Calculated properties

At the DFT (PBEsol) level, AlBa$_{2}$GeSi$_{2}$ (space group P$\bar{6}$m2) shows a magnetization M of 0.00 Bohr magnetons per atom. According to hybrid DFT (HSE06), SmSCl (space group Pmmn) (remark: 4f levels left out) has a theoretical E$_{g}$ (direct) of 3.68 eV. At the rigid-ion Morse (force field) level, SnGeO4 (space group I41md) shows a mixing enthalpy with respect to P42/mnm SnO$_{2}$ and P42/mnm GeO$_{2}$ of 44.59 meV/atom. At the r²SCAN+rVV10 level, Li2BaCl4 (space group I-42m) shows a magnetization M of 0.00 Bohr magnetons per atom. At the PBE+D3(BJ) level, a two-dimensional (2D) nanosheet of MoS$_{4}$W (space group Pm) (layer count 1) shows a cleavage energy of 0.54 J/m². According to r²SCAN+rVV10, Cu$_{2}$KS$_{4}$Ta (space group Ama2) has a magnetization M of 0.00 Bohr magnetons per atom. According to HSE06@PBE, CdCl$_{4}$Tl$_{2}$ (space group I4/mmm) (at the lattice parameters of Cs$_{2}$CdCl$_{4}$) has a theoretical band-gap energy of 4.16 eV. According to DFT (PBE), TiWMoNi (space group F-43m) has a formation energy per atom of -0.05 eV per atom. At the r²SCAN+rVV10 level, BrHMnO (space group C2/m) shows a theoretical band-gap energy of 2.99 eV. At the r²SCAN+rVV10 level, cubic potassium hexafluorosilicate (space group Fm$\bar{3}$m) shows a volume of 13.9 Å^3/atom. In the lab, it shows a volume of 14.99 Å³/atom (diffraction). At the DFT (PBEsol) level, CuSb$_{3}$Zr$_{2}$ (space group P$\bar{4}$m2) shows a volume of 21.4 Å^3/atom. Measurements on it find a volume of 22.51 Å³/atom (diffraction). According to DFT (r2SCAN), λ-tantalum pentoxide (space group Pbam) has a static dielectric constant ε$_{0}$ of 56.4. When Ta2O5 (phase not stated) is measured, the static permittivity is 25 (bulk material).